At the r2SCAN meta-GGA level, Sn2In2RbAs5 (space group P-4m2) shows an average volume per atom of 30.1 Å3/atom. According to DFT-LDA, In2PAs (space group I-42d) has a lowest zone-center optical phonon frequency (negative if imaginary) of 55.46 cm⁻¹. According to vdW-DF-cx, ScSe3 (space group P2_1/m) has a crystal density of 5.17 g/cc, an energy relative to competing phases of 103 meV/atom and a total DOS at the Fermi energy of 0.46 per eV per atom. According to SevenNet-0 (machine-learned potential), Al3NiCoPt (space group P4mm) (remark: without LO-TO splitting) has a maximum zone-center phonon frequency (no LO-TO splitting) of 324 cm⁻¹. At the r2SCAN meta-GGA level, SnGaCa (space group P6_3/mmc) shows an incompressibility of 47 GPa. At the r²SCAN+rVV10 level, PdRb2ICl5 (space group I4mm) shows a crystal density of 3.81 g/cc, an energy relative to competing phases of 28 meV/atom and a cohesive energy (E_coh) of 2.94 eV/atom. At the MACE-MPA-0+D3(BJ) (machine-learned potential) level, A-lanthanum sesquioxide shows an average volume per atom of 16.1 Å3/atom. As measured, La2O3 (Ia-3) has a volume of 18.62 Å³/atom (diffraction). According to DFT (PBEsol), Ti2WHfO8 (space group Imm2) (-1.6% uniaxial strain parallel to [010]) has a magnetic moment per atom of 0.14 Bohr magnetons per atom. At the r2SCAN meta-GGA level, V3SiN (space group Cmcm) shows a magnetic moment per atom of 0.00 Bohr magnetons per atom. At the r2SCAN meta-GGA level, Mg2NaKF6 (space group I4mm) shows a calculated smallest valence-to-conduction band separation at the same k-point of 7.49 eV. At the optB86b-vdW level, LiHCl2 (space group Cm) shows a calculated smallest valence-to-conduction band separation at the same k-point of 5.72 eV. According to DFT (PBEsol), Al2RhIr (space group P4/mmm) (m/n superlattice, m = 2, n = 2) has a crystal density of 10.95 g/cc, an average nearest-neighbor distance of 2.576 angstrom, a lattice parameter a of 2.979 angstrom, a cell length c of 11.93 angstrom, a mean nearest-neighbour (NN) distance of iridium for a coordination number of 8 of 2.591 angstrom and a mean nearest-neighbour (NN) distance of rhodium for a coordination number of 8 of 2.571 angstrom.